Calculated properties

Within r2SCAN+U, Ba2InMoO6 [I4/mmm, No. 139] (remark: without LO-TO splitting) is found to have a highest phonon wavenumber at q = 0 (without LO–TO splitting) of 799 cm⁻¹. BaSe2S [P-421m, No. 113] was studied in r2SCAN+rVV10 (remark: without LO-TO splitting), where its highest phonon wavenumber at q = 0 (without LO–TO splitting) equals 364 cm⁻¹. CsCaP3O9 [Pnma, No. 62] was studied in r²SCAN (remark: without LO-TO splitting), where its highest phonon wavenumber at q = 0 (without LO–TO splitting) equals 1353 cm⁻¹. Ti2PdNiZn2In2 [P-4m2, No. 115] (lattice fixed to that of Zr2PdNiZn2In2) was studied in HSE (remark: without LO-TO splitting), where its highest phonon wavenumber at q = 0 (without LO–TO splitting) equals 218 cm⁻¹. Within GGA-PBEsol, AgBSe2 [I-42d] (remark: without LO-TO splitting) is found to have a highest phonon wavenumber at q = 0 (without LO–TO splitting) of 580 cm⁻¹. Sn7Si5C2 [R3m, No. 160] was studied in r²SCAN (remark: without LO-TO splitting), where its highest phonon wavenumber at q = 0 (without LO–TO splitting) equals 615 cm⁻¹. Zn2CdHgS3Se [Amm2, No. 38] (under biaxial strain of +0.75% in the (100) plane) was studied in HSE (remark: without LO-TO splitting), where its highest phonon wavenumber at q = 0 (without LO–TO splitting) equals 298 cm⁻¹. SrO2 [P42/mnm, No. 136] was studied in r²SCAN (remark: has imaginary modes; without LO-TO splitting), where its highest phonon wavenumber at q = 0 (without LO–TO splitting) equals 993 cm⁻¹. Experimentally, SrO2 (I4/mmm) has a highest zone-centre phonon of 865 cm⁻¹ (powder, Raman).